* Ga8P4As3Sb (#156), ε_[11-20] = +1%, uniaxial: PET-OMAD-S (machine-learned potential) volume 22.1 Å³/atom
* tilasite (CaMg(AsO4)F), chlorine at the oxygen position, 8f (0.18, 0.44, 0.92), growth conditions giving the lowest defect formation energy: r2SCAN with HSE06 band edges formation energy with Fermi level at valence band top (charge +1) -1.51 eV, formation energy with Fermi level at valence band top (charge 0) 2.78 eV, formation energy with Fermi level at valence band top (charge -1) 6.64 eV
* molybdenum monocarbide (10-10)/magnesium metagermanate (110) junction, coincidence cell 2: r2SCAN+rVV10 shortest distance across 1.50 Å, interface dipole 1.44 eV
* Rb2Mg3Cl8 (#12): r2SCAN+rVV10 mean Bader basin volume (Rb) 27.7 Å³, mean Bader basin volume (Mg) 5.5 Å³, mean Bader basin volume (Cl) 32.8 Å³
* In2Ga3As2Sb3 (R3m), -1% biaxial strain in the (10-10) plane: DFT (PBEsol) lowest optical phonon at the zone centre (negative if imaginary) 27.20 cm⁻¹
* Hg0.3125Mg0.6875Se0.8125Te0.1875/In0.25Al0.75Sb heterostructure, strained to GaSb (110): HSE06 with spin–orbit coupling hole barrier from the first layer into the second -1.338 eV, calculated first layer's gap 1.666 eV, calculated second layer's gap 1.079 eV
* Be2AlCN (#156): r2SCAN meta-GGA density 3.16 g/cm³, energy above competing phases 195 meV/atom, cohesive energy 5.35 eV/atom
* C2H10N2O6P2Zn2 (#14): r2SCAN+rVV10 electron effective mass 1.60 m_e
* Sr2PdGa (#160): r2SCAN+rVV10 field gradient Vzz (Pd) 7.68 ×10²¹ V/m², field gradient's asymmetry (Pd) 0.00, quadrupole coupling size (Pd) 123 MHz, highest NQR line (Pd) 36.8 MHz, field gradient Vzz (Ga) 7.91 ×10²¹ V/m², field gradient's asymmetry (Ga) 0.00
* In2SnBi (#99): r2SCAN+rVV10 electrons per atom (filled shells, Sn 5p) 2.2, band centre from the Fermi level (filled shells, Sn 5p) -3.14 eV, electrons per atom (filled shells, Bi 6s) 1.9, band centre from the Fermi level (filled shells, Bi 6s) -10.71 eV, electrons per atom (filled shells, Bi 6p) 3.0, band centre from the Fermi level (filled shells, Bi 6p) -2.84 eV
* VS2 (#160), ε_[1-100] = -1.2%, uniaxial: HSE06+D3(BJ) (remark: without LO-TO splitting) highest zone-center phonon 487 cm-1 [experiment: unstrained VS2 (P-3m1): highest zone-centre phonon = 390 cm⁻¹ (powder, 5 K, far-infrared absorption in a CsI pellet)]
* phenacite-type Ge3N4, nitrogen vacancy, Wyckoff site 6h, x = 0.33, y = 0.3, z = 0.25: HSE06 hybrid DFT (remark: further charges may be stable) transition level above valence band (+1/-1) 2.42 eV, transition level below conduction band (+1/-1) 1.28 eV, transition level above valence band (-1/-2) 3.64 eV, transition level below conduction band (-1/-2) 0.06 eV
* SbAlO2S (#99): BLYP volume 15.7 Å³/atom
* Sc2Se2S (C2/m), S vacancy: HSE06 hybrid DFT (remark: further charges may be stable) transition level above valence band (+2/+1) 1.48 eV, transition level below conduction band (+2/+1) 0.05 eV, transition level above valence band (+1/0) 1.52 eV, transition level below conduction band (+1/0) 0.01 eV
* Mn2GeSe4 (#121): HSE06 hybrid DFT calculated least direct gap 2.75 eV
* TlCaBiO4 (#74): r2SCAN shifted to the HSE06 gap calculated onset above band gap 0.59 eV, onset of direct absorption at 10 per μm 3.19 eV, direct absorption at 589 nm 0.00 per μm, efficiency of an ideal solar cell 0.5 μm thick by direct absorption 6.6 %